schreibersite (Fe3P): calculated and measured properties

### Density
| source | value | notes |
|---|---|---|
| DFT (r2SCAN) | 7.25 g/cm³ | calculated |
| DFT (PBE) | 7.37 g/cm³ | calculated |
| DFT (PBEsol) | 7.723 g/cm³ | calculated |
| experiment | 7.11 g/cm³ | Fe3P type |

### Formation energy
| source | value | notes |
|---|---|---|
| PBE0 | -0.258 eV/atom | calculated |
| hybrid DFT (HSE06) | -0.256 eV/atom | calculated |
| rev-vdW-DF2 | -0.364 eV/atom | calculated |
| vdW-DF2 | -0.134 eV/atom | calculated |
| BEEF-vdW | -0.32 eV/atom | calculated |
| DFT (LDA) | -0.366 eV/atom | calculated |
| DFT (r2SCAN) | -0.264 eV/atom | calculated |
| revPBE+D3 | -0.464 eV/atom | calculated |
| rVV10 | -0.268 eV/atom | calculated |
| DFT (PBEsol) | -0.412 eV/atom | calculated |
| r2SCAN+D3 | -0.298 eV/atom | calculated |
| revPBE | -0.332 eV/atom | calculated |
| r2SCANh | -0.205 eV/atom | calculated |
| DFT (PBE) | -0.364 eV/atom | calculated |
| experiment | -164 kJ/mol, or -0.425 eV/atom | formation enthalpy, 298 K |
| experiment | -39 kcal/mol, or -0.423 eV/atom | formation enthalpy, 298 K |

### Lattice constant c
| source | value | notes |
|---|---|---|
| rVV10 | 4.386 Å | calculated |
| hybrid DFT (HSE06) | 4.767 Å | calculated |
| rev-vdW-DF2 | 4.35 Å | calculated |
| DFT (LDA) | 4.274 Å | calculated |
| r2SCAN+D3 | 4.353 Å | calculated |
| r2SCANh | 4.459 Å | calculated |
| revTPSS | 4.311 Å | calculated |
| DFT (PBEsol) | 4.314 Å | calculated |
| LAK | 4.713 Å | calculated |
| MS2 | 4.334 Å | calculated |
| DFT (PBE) | 4.373 Å | calculated |
| optB86b-vdW | 4.349 Å | calculated |
| DFT (r2SCAN) | 4.372 Å | calculated |
| PBE0 | 4.767 Å | calculated |
| experiment | 4.455 Å | body-centred tetragonal, X-ray diffraction |
| experiment | 4.463 Å | tetragonal schreibersite-type, single crystal, 300 K, X-ray diffraction |

### Bulk modulus
| source | value | notes |
|---|---|---|
| DFT (r2SCAN) | 178 GPa | calculated |
| DFT (PBE) | 184 GPa | calculated |
| r2SCAN+D4 | 179 GPa | calculated |
| revPBE+D3 | 212 GPa | calculated |
| r2SCAN+rVV10 | 180 GPa | calculated |
| PBE+U | 86.5 GPa | calculated |
| PBE+D3 | 208 GPa | calculated |
| PBEsol, Reuss's bound at 300 K, on the crystal relaxed again in that | 199 GPa | calculated |
| BLYP | 152 GPa | calculated |
| RPBE | 161 GPa | calculated |
| r2SCAN+D3 | 178 GPa | calculated |
| PET-OMat, Reuss's bound at 300 K, on a structure that the potential relaxed and DFT didn't | 181 GPa | calculated |
| DFT (PBEsol) | 210 GPa | calculated |
| r2SCAN, Reuss's bound at 300 K | 160 GPa | calculated |
| experiment | 162.4 GPa | tetragonal schreibersite-type, 300 K, single-crystal and powder XRD in diamond anvil cell |
| experiment | 159 GPa | tetragonal schreibersite, powder, 300 K, synchrotron X-ray diffraction in diamond anvil cell |
| experiment | 162.1 GPa | single crystal, 300 K, single-crystal XRD in a diamond anvil cell with neon |

### Lattice constant a
| source | value | notes |
|---|---|---|
| LAK | 9.259 Å | calculated |
| OFR2 | 9.003 Å | calculated |
| revPBE | 9.113 Å | calculated |
| DFT (r2SCAN) | 9.109 Å | calculated |
| DFT (PBE) | 9.044 Å | calculated |
| DFT (LDA) | 8.762 Å | calculated |
| hybrid DFT (HSE06) | 9.206 Å | calculated |
| AM05 | 8.875 Å | calculated |
| vdW-DF3-opt2 | 8.97 Å | calculated |
| MS2 | 8.997 Å | calculated |
| DFT (PBEsol) | 8.897 Å | calculated |
| revTPSS | 8.935 Å | calculated |
| PBE+D3 | 8.937 Å | calculated |
| r2SCAN0 | 9.305 Å | calculated |
| experiment | 9.102 Å | 295 K, powder X-ray diffraction |
| experiment | 9.09 Å | Fe3P type |
| experiment | 9.1 Å | tetragonal |
| experiment | 9.11 Å | D0_e |

### Net moment
| source | value | notes |
|---|---|---|
| PBE0 | 2.237 μB/atom | calculated |
| DFT (r2SCAN) | 1.74 μB/atom | calculated |
| DFT (LDA) | 1.115 μB/atom | calculated |
| AM05 | 1.288 μB/atom | calculated |
| HSEsol | 2.01 μB/atom | calculated |
| r2SCAN+rVV10 | 1.728 μB/atom | calculated |
| rev-vdW-DF2 | 1.365 μB/atom | calculated |
| hybrid DFT (HSE06) | 2.232 μB/atom | calculated |
| DFT (PBEsol) | 1.3 μB/atom | calculated |
| RPBE | 1.505 μB/atom | calculated |
| DFT (PBE) | 1.413 μB/atom | calculated |
| BEEF-vdW | 1.55 μB/atom | calculated |
| optB86b-vdW | 1.375 μB/atom | calculated |
| revPBE | 1.478 μB/atom | calculated |
| experiment | 1.35 μB | saturation moment per atom |
| experiment | 1.44 μB | saturation moment per atom, saturation, extrapolated |
| experiment | 1.381 μB | saturation moment per atom, magnetization extrapolated to infinite field and 0 K |
| experiment | 1.38 μB | saturation moment per atom |